Simulation summary

At the HSE06 level, TiSe (P63/mmc) (on the lattice of TiPo) shows a wavenumber of the lowest-lying optical phonon at the Brillouin zone centre (negative if imaginary) of 57.17 cm⁻¹.
According to r2SCAN, C15 Laves phase BaPd2 (Fd-3m) has a modulus of elasticity in shear of 26.3 GPa, a modulus of elasticity of 71.3 GPa, a Poisson coefficient of 0.35, a density ρ of 9.04 g cm⁻³, a bulk modulus B of 81.7 GPa and a universal elastic anisotropy (AU) of 0.71.
According to G0W0@r2SCAN (with r2SCAN's spin-orbit coupling added), trigonal Cd5Te4Se (P3m1) has a calculated spin-orbit-corrected G0W0 minimum direct gap of 1.10 eV and a calculated offset of the smallest direct gap above the band gap in G0W0 with SOC of 0.00 eV.
At the r2SCAN+rVV10 shifted to the HSE06 gap level, RbSrBeBr5 (C2/c) shows a refractive index n (λ → ∞) of 1.70, an electronic part of the relative permittivity (εel) of 2.88, a refractive index at 589 nm of 1.72, a birefringence Δn at long wavelengths of 0.019, a birefringence at 589 nm of 0.020 and a reciprocal dispersive power of 38.
According to HSE06, tetragonal Rh3CuIn2 (P4/mmm) has a calculated band gap Eg of 0.00 eV.
According to r2SCAN, tetragonal LaSc4Mg5 (P4/mmm) has a plasma frequency ωp of 2.67 eV, a Fermi velocity vF (rms) of 2.75 ×10⁵ m/s, a λ × ρ0 of 21.5 ×10⁻¹⁶ Ω m², a lowest Drude plasma frequency of 2.35 eV, a highest plasma frequency ωp in any direction of 2.82 eV and a resistivity scaling figure of merit ρλ for the best axis of 19.4 ×10⁻¹⁶ Ω m².
According to r2SCAN, the (110) surface of Mg2VRh5B2 (P4/mbm) (ending in half a plane of Rh over Mg2Rh2B2) has a work function of 4.18 eV.
At the vdW-DF-cx level, MgSb2Te2Se2 (R-3m) shows a density ρ of 5.84 g cm⁻³ and a decomposition energy (negative if stable) of 32 meV atom⁻¹.
According to PET-OMAD-S (machine-learned potential), TiNb2Mo3 (P4/mmm) has a c44 of 24.91 GPa, a νH of 0.401, a longitudinal acoustic velocity (polycrystalline average) of 5.125 km s⁻¹, a transverse elastic wave velocity in the polycrystal of 2.084 km s⁻¹ and a Debye temperature from elastic wave velocities of 278.9 K.
At the MACE-MPA-0 (machine-learned potential) level, orthorhombic Ti3Zn2Cd (Cmmm) (on the lattice of Ti3Zn2Ga) shows a wavenumber of the lowest-lying optical phonon at the Brillouin zone centre (negative if imaginary) of 127.6 cm⁻¹.
At the r2SCAN level, tetragonal Mg2Rh4InGe (P4/mmm) shows an imaginary part of the dielectric constant due to interband transitions at 3 eV of 12 and an imaginary part of the dielectric constant due to interband transitions at 5 eV of 8.8.
At the PET-OMat-S (machine-learned potential) level, tetragonal ScCrC2 (P4/nmm) shows a GH of 77.09 GPa, an E_VRH of 204.5 GPa, a c11 of 259.3 GPa, a c12 of 206.7 GPa, a c13 of 87.53 GPa and a c33 of 497.9 GPa.
According to r2SCAN, Ti8Nb2Rh (C2/m) has a mean atomic volume of 16.9 Å³/atom.
At the r2SCAN level, monoclinic LaNiPuS4 (P21/m) shows a net spin moment of 0.55 μB/atom.
In experiments on unstrained In2O3 (R-3c), the volume is 12.61 Å³/atom (diffraction). According to PET-MAD-S 1.6 (machine-learned potential), orthorhombic In2O3 (Cmc21) (+3% biaxial strain in the (001) plane) has a mean atomic volume of 19.8 Å³/atom.
According to r2SCAN, VMnRu2 (Fm-3m) has a heat of formation of -0.29 eV per atom.
According to r2SCAN+rVV10, MgCd4S5 (R3m) has a mean Mg Bader volume of 6.5 Å^3, a mean Cd Bader volume of 20.4 Å^3 and a mean S Bader volume of 31.4 Å^3.
According to r2SCAN+U, monoclinic Sr2FeAl3O8 (P21) has a K/μ of 1.81, a longitudinal sound velocity vL of 6.00 km s⁻¹, a shear sound velocity of 3.39 km s⁻¹, a mean sound velocity vm of 3.77 km s⁻¹, a TD of 465 K and a minimum phonon thermal conductivity of 1.2 W/mK.
According to HSE06, rhombohedral InNbF6 (R-3m) has a calculated direct gap Eg^dir of 3.87 eV and a calculated energy gap including spin-orbit interaction of 3.84 eV.
According to optB86b-vdW, hexagonal VAu2 (P6/mmm) (on the lattice of NbAu2) (remark: doubtful: a missing or small moment may come from starting with too little spin, or none) has a net spin moment of 0.00 μB/atom.
At the HSE06 level, ordered inverse spinel MgIn2O4 (P4122) shows a calculated direct gap Eg^dir of 3.07 eV.
At the HSE06 level, orthorhombic WTe2I (Pmmn) shows a calculated band gap Eg of 0.00 eV.
According to HSE06, the Mg vacancy in tetragonal MgZn3S4 (I-42m) (remark: further charges may be stable) has a (4+/2+) CTL above the VBM of 0.03 eV, a (4+/2+) CTL below the CBM of 3.59 eV, a (2+/0) CTL above the VBM of 0.88 eV, a (2+/0) CTL below the CBM of 2.73 eV, a (0/2-) CTL above the VBM of 1.29 eV and a (0/2-) CTL below the CBM of 2.32 eV.
According to r2SCAN, monoclinic GeSi (C2/m) has a density-of-states mass of conduction electrons of 1.1 m₀, an effective DOS Nc (T = 300 K) of 2.8e+19 per cm³, an energy difference between the first and second conduction bands of 0.13 eV, an effective mass (holes) of 0.25 m₀, a density of states effective mass of holes of 0.33 m₀ and an effective density of states for holes at T = 300 K of 4.8e+18 per cm³.
According to r2SCAN, a random substitutional alloy of Ni3Ge0.25Fe0.75 (Pm-3m) has a mixing energy per atom (ΔE_mix) of 11.7 meV atom⁻¹, a regular-solution interaction parameter of 0.250 eV per shared site, a total spin moment per atom of 1.06 μB/atom, a density ρ of 8.98 g cm⁻³ and a relative excess volume V^E/V_Vegard of 0.2 %.
Experimentally, Ta2AlC (P63/mmc) has a = 3.079, c = 13.854 Å (polycrystal, experiment). According to LAK, Ta2AlC MAX phase has a unit-cell parameter a of 3.093 angstrom and a c of 14.012 angstrom.
According to HSE06, F on O's site next to Mg on Zn's site in wurtzite ZnO (P63mc) has an association energy (Fermi energy at the valence band edge, positive means attraction) of 0.06 eV, an association energy (Fermi energy at mid-gap, positive means attraction) of 0.06 eV, an association energy (Fermi energy at the conduction band edge, positive means attraction) of 0.06 eV and an association energy (neutral defects, positive means attraction) of 0.06 eV.
According to r2SCAN, orthorhombic Sr3In2Al (Pnma) has a strontium 4d density of states at the Fermi energy per eV per strontium atom of 0.40, an indium 5s density of states at the Fermi energy per eV per indium atom of 0.016, an indium 5p density of states at the Fermi energy per eV per indium atom of 0.74 and an aluminum 3p density of states at the Fermi energy per eV per aluminum atom of 0.25.
According to r2SCAN, monoclinic Cs3Sr2PuO6 (C2/m) has a heat of formation of -2.51 eV per atom.
At the r2SCAN level, tetragonal Na4PuMo4O16 (I41/a) shows a Mo–O nearest-neighbor distance of 1.73 angstrom, a Pu–O nearest-neighbor distance of 2.34 angstrom and a Na–O nearest-neighbor distance of 2.35 angstrom.
According to r2SCAN, orthorhombic La2Ni2Ge (Immm) has a CIE 1976 lightness of 78, an a* (CIELAB colour) of -1, a b* of -1 and a CIE 1976 a,b chroma of 1.
At the PET-OMat-S (machine-learned potential) level, tetragonal Ti2ZrVGe2 (P-4m2) (-1% biaxial strain in the (001) plane) shows a wavenumber of the lowest-lying optical phonon at the Brillouin zone centre (negative if imaginary) of 107.2 cm⁻¹.